Computed values

| compound | symmetry | system | method | remark | result | experiment |
|---|---|---|---|---|---|---|
| Cu3Ni2Co2 | Cm, #8 | - | r2SCAN | - | DOS near E_F (about ±0.4 eV) 0.742 states/eV per atom; spin polarisation near the Fermi level -59.58 %; highest spin magnetic moment among all atomic sites 1.870 μB | - |
| Hf5N4 | I4/m | (100) surface, 7.1 Å film | PBEsol | - | surface formation energy 2.34 J m⁻² | - |
| SiC | - | diffusion of interstitial O, 3C, charge state 0 | r2SCAN | r2SCAN's barrier changed by +0.33 eV from the smaller supercell to the larger, so it may not be converged in the cell's size; this method missed its lab check | migration energy for three-dimensional diffusion 2.85 eV | - |
| U3MnK2O11 | R-3c, #167 | - | r2SCAN+U | - | K phonon band center 132 1/cm; Mn phonon band center 166 1/cm; U phonon band center 157 1/cm; O phonon band center 376 1/cm | - |
| Nb4Ti3Ba2O18 | P2_1/c, #14 | - | HSE06 | - | volume per atom 12.7 Å3/atom | - |
| CrF | Pnma, #62 | - | r2SCAN+U | - | G-modulus 24 GPa; E-modulus 63 GPa | - |
| Ba4Se3 | R-3m | - | r2SCAN+rVV10 | metallic, and in good metals electrons carry most of the heat | ratio of bulk modulus to shear modulus 2.81; longitudinal sound velocity 3.00 km s⁻¹; transverse elastic wave velocity v_t 1.47 km s⁻¹; average speed of sound 1.66 km s⁻¹; Debye temperature T_D 143 K; κ_ph,min 0.28 W/m·K | - |
| ZrO2(111) [Fm-3m]/Sn2S3(001) [Pnma] junction | - | - | r2SCAN+rVV10 with HSE06 band edges | - | valence band offset E_v(ZrO2) − E_v(Sn2S3) -2.84 eV; conduction band offset E_c(ZrO2) − E_c(Sn2S3) 0.93 eV | - |
| FrPbSn | P4/nmm | - | HSE06 | - | calculated band gap 0.00 eV | - |
| AgPd6Ta | P4/mmm, #123 | - | r2SCAN | - | resistivity × MFP, worst axis 16.7 ×10⁻¹⁶ Ω m² | - |
| NiMgCs2Cl6 | P-3m1, #164 | - | r2SCAN+U+rVV10 | - | total magnetic moment per atom 0.00 Bohr magnetons per atom | - |
| AgSrGe2O6 | C2/c, #15 | - | HSE06 | - | size of the largest magnetic moment inside any silver atomic sphere 0.47 μB; size of the largest magnetic moment inside any oxygen atomic sphere 0.12 μB | - |
| Ir2Nb | Cmcm, #63 | in the CrIr2 lattice | r2SCAN | - | mean NN distance 2.614 Å; ⟨d_NN⟩ (Nb site, 12-fold coordination) 2.659 Å | - |
| GaV2 | I4/mmm, #139 | in the V2Al lattice | r2SCAN | - | DOS near E_F (about ±0.2 eV) 0.794 states/eV per atom; avg. Fermi velocity v_F 3.067 10⁵ m/s; free-carrier plasma energy averaged over all directions 4.069 eV; in-plane Drude plasma frequency 4.773 eV; product of resistivity and electron mean free path, averaged over directions 10.54 10⁻¹⁶ Ω m²; (ρλ)_ab 7.622 10⁻¹⁶ Ω m² | - |
| Hg3SeTe2 | I-4m2, #119 | uniaxial [100] strain of -1.5% | PBEsol | - | lowest optical phonon frequency at Γ (imaginary shown as negative) 17.37 1/cm | - |
| Sn2InPd2Au | P-3m1, #164 | - | PET-MAD-S 1.6 (machine-learned potential) | - | modulus of rigidity (Hill average) 9.24 GPa; aggregate Young's modulus Y (VRH) 26.69 GPa; elastic modulus C11 120.3 GPa; elastic modulus C12 78.36 GPa; elastic modulus C13 62.61 GPa; elastic modulus C33 90.93 GPa | - |
| PaNiHgSe3 | P-1, #2 | - | r2SCAN+rVV10 | - | average Hg Bader charge 0.04 e; average Ni Bader charge 0.29 e; average Pa Bader charge 2.07 e; average Se Bader charge -0.80 e | - |
| O1-NiO2 | P-3m1, #164 | - | r2SCAN+U+SOC | The undoped crystal's own electrons and holes change the coefficient by 10 μV/K or more up to 10¹⁸ per cm³ at 900 K, and the second set's often at heavier doping and lower temperature too. Those values hang on the gap, and on giving electrons and holes the same relaxation time. HSE06 gives these bands a gap of 2.48 eV | σ/τ (undoped, 900 K) 0.0038 ×10¹⁸ per Ω m s | - |
| Ruddlesden-Popper Ba2SnO4 | I4/mmm | - | GW (G₀W₀@r2SCAN) | - | calculated minimum direct band gap 5.18 eV; spectral weight of the quasiparticle peak at the VBM 0.76; Z factor at the conduction band edge 0.83; calculated band gap with SOC 4.80 eV; calculated min. direct gap (incl. SOC) 5.15 eV | - |
| Y2ZnCu2Se5 | Cm, #8 | in the Cu2ZnIn2Se5 lattice | AM05 | - | calculated band gap 0.78 eV | - |
| Y6Sr2RaO12 | P-6, #174 | - | r2SCAN | - | energy above the convex hull 8 meV per atom; crystal binding energy relative to isolated atoms 6.62 eV per atom; mass density 5.87 g/cc; formation enthalpy with spin-orbit coupling -3.581 eV per atom | - |
| MgCa3Si2O8 | C2/c, #15 | - | r2SCAN | - | effective mass of holes at 6° to the a-axis 3.1 mₑ; effective mass of holes at 6° to the ab-plane normal 10 mₑ; hole effective mass along the b axis 12 mₑ | - |
| In4IrRhSc2 | Amm2, #38 | - | r2SCAN | - | Sc 3d PDOS at E_F (states/eV/Sc atom) 0.63; Rh 4d PDOS at E_F (states/eV/Rh atom) 0.34; Ir 5d PDOS at E_F (states/eV/Ir atom) 0.35; In 5s PDOS at E_F (states/eV/In atom) 0.043; In 5p PDOS at E_F (states/eV/In atom) 0.35 | - |
| layered NiLiO2 | R-3m, #166 | at 2 GPa | PBEsol | - | calculated band gap 0.00 eV | NiLiO2 (R-3m) at ambient pressure: band gap = 0.4 eV (powder) |
| rhombohedral YOF | - | Zr_Y | r2SCAN with HSE06 band edges | - | photoluminescence linewidth at room temperature for recombination of a valence-band hole with the defect in charge state 0 0.72 eV | - |
| PtPdSi | F-43m | - | HSE06 | - | heat of formation -0.82 eV per atom | - |
| wurtzite GaN | P63mc | Al on Ga's site next to Be on Ga's site | r2SCAN | - | (-/0) defect level above the top of the valence band -0.05 eV | - |
| Ni2CuSn | P4/mmm | - | PET-OMat-S (machine-learned potential) | - | volume per atom 13.3 Å3/atom | Ni2CuSn (Fm-3m): volume = 13.05 Å³/atom (diffraction) |
| pyrite-type ZnSe2 | - | positive charge carriers (holes) | r2SCAN+SOC | The undoped crystal's own electrons and holes change the coefficient by 10 μV/K or more up to 10¹⁸ per cm³ at 900 K, and the second set's often at heavier doping and lower temperature too. Those values hang on the gap, and on giving electrons and holes the same relaxation time. r2SCAN usually makes a gap too narrow. HSE06 gives these bands a gap of 1.64 eV | Seebeck coefficient at 900 K and a carrier concentration of 1e+18 cm⁻³ 624 μV/K; Seebeck coefficient at 900 K and a carrier concentration of 1e+19 cm⁻³ 482 μV/K; Seebeck coefficient at 900 K and a carrier concentration of 1e+20 cm⁻³ 287 μV/K; Seebeck coefficient at 900 K and a carrier concentration of 1e+21 cm⁻³ 111 μV/K | - |
| Ir3MoTi4 | I4/mmm, #139 | - | r2SCAN | - | SC gap 0.11 meV; London penetration depth λ_L 61 nm; SC coherence length (ξ) 530 nm; electronic specific heat coefficient γ including electron-phonon enhancement 15 mJ/(K² mol of formula units); density of states at the Fermi level for both spins 0.55 per eV per atom; unscreened plasma energy ħω_pl 3.9 eV | - |
| Ba2Au3Zn4In | P-4m2 | - | r2SCAN | - | 5s-projected electron count per In site in the occupied bands 1.6; centre of gravity of the occupied In 5s states with respect to the Fermi energy -5.40 eV; 5p-projected electron count per In site in the occupied bands 3.1; centre of gravity of the occupied In 5p states with respect to the Fermi energy -2.45 eV | - |
| FeNaO2 | P4_12_12, #92 | - | r2SCAN+U | - | root-mean-square displacement of Na along one axis at 298 K 0.137 Å; root-mean-square displacement of Fe along one axis at 298 K 0.087 Å; root-mean-square displacement of O along one axis at 298 K 0.112 Å | - |